DFT results

HSE06 predicts that PbHgZn₂Te₂Se₂ (No. 1) has a cell volume per atom of 30.5 Å³/atom. r2SCAN predicts that Zr₄Ti₂In₃C₃ (No. 15) has a cell volume per atom of 17.3 Å³/atom. Experimentally, TaIr (Pmma) has a volume of 15.47 Å³/atom (diffraction). LDA predicts that TaIr (No. 141) has a cell volume per atom of 15.4 Å³/atom. r²SCAN+rVV10 gives C₁₁H₁₈O₃ (No. 4) a cell volume per atom of 8.3 Å³/atom. r²SCAN+rVV10 predicts that V₆MnCo (No. 65) has a cell volume per atom of 12.1 Å³/atom. r2SCAN predicts that Ag₆SeF₁₂ (No. 148) has a cell volume per atom of 15.0 Å³/atom. HSE03 predicts that Rb₂NaGaI₄ (No. 10) has a cell volume per atom of 43.2 Å³/atom. r2SCAN gives CsRbAu₂S₄ (No. 83) a cell volume per atom of 28.2 Å³/atom. r2SCAN gives Ti₃Ir₃Al₂ (No. 160) a cell volume per atom of 14.6 Å³/atom. r2SCAN predicts that MgZn2O3 (I4/mmm) has a cell volume per atom of 9.6 Å³/atom. LDA predicts that ordered Mg₀.₇₅Zn₀.₂₅O (No. 166) has a cell volume per atom of 9.2 Å³/atom. r2SCAN gives HfZr₆Zn₅ (No. 71) a cell volume per atom of 19.1 Å³/atom. PBEsol predicts that Mg₃Sc₂O₆ (No. 160) has a cell volume per atom of 12.1 Å³/atom. r2SCAN predicts that LiNi6O7 (R-3) has a cell volume per atom of 8.8 Å³/atom. r2SCAN predicts that CaIrO3F (Pca21) has a cell volume per atom of 12.3 Å³/atom. PET-OMat-S (machine-learned potential) gives CsMgSbBr₆ (No. 149) a cell volume per atom of 41.2 Å³/atom. PBEsol predicts that NaCl-type YC has a cell volume per atom of 15.9 Å³/atom. HSE06 predicts that MgNi₄MnO₇ (No. 12) has a cell volume per atom of 9.5 Å³/atom. r²SCAN+U predicts that Ca₃Ni₂O₇ (No. 36) has a cell volume per atom of 10.9 Å³/atom. r²SCAN+rVV10 gives Na₂TiTeSe₂ (No. 12) a cell volume per atom of 24.3 Å³/atom. r2SCAN gives BeSiAsP (No. 24) a cell volume per atom of 17.8 Å³/atom. HSE06 predicts that Li₂RaGeTe₃Se (No. 8) has a cell volume per atom of 31.6 Å³/atom. r2SCAN predicts that Ti₅Be₂B₈ (No. 38) has a cell volume per atom of 8.9 Å³/atom. PBEsol predicts that SrRuIrSe6 (P312) has a cell volume per atom of 22.6 Å³/atom. PBEsol gives Y₂ZnIn (No. 123) a cell volume per atom of 23.6 Å³/atom. r²SCAN+rVV10 predicts that CsCdInSb₂ (No. 156) has a cell volume per atom of 36.1 Å³/atom. r2SCAN predicts that Ta₃Ir₂PdGaAlIn (No. 6) (+1.5% uniaxial strain along [001]) has a cell volume per atom of 16.3 Å³/atom. HSE06+D3 gives InAsS4 (I-4) a cell volume per atom of 24.3 Å³/atom. r2SCAN gives Cu₂WO₆ (No. 193) a cell volume per atom of 9.9 Å³/atom. When Si (Fd-3m) is measured, the volume is 20.02 Å³/atom (diffraction). r²SCAN+rVV10 gives open-framework Si (Si24) (Cmcm) a cell volume per atom of 21.6 Å³/atom. PET-MAD-S 1.6+D3(BJ) (machine-learned potential) predicts that MgHg₂ZnTe₄ (No. 160) (R3m order with 40% unlike pairs) has a cell volume per atom of 32.6 Å³/atom. r2SCAN predicts that Na4Au2PBi (Amm2) has a cell volume per atom of 24.2 Å³/atom.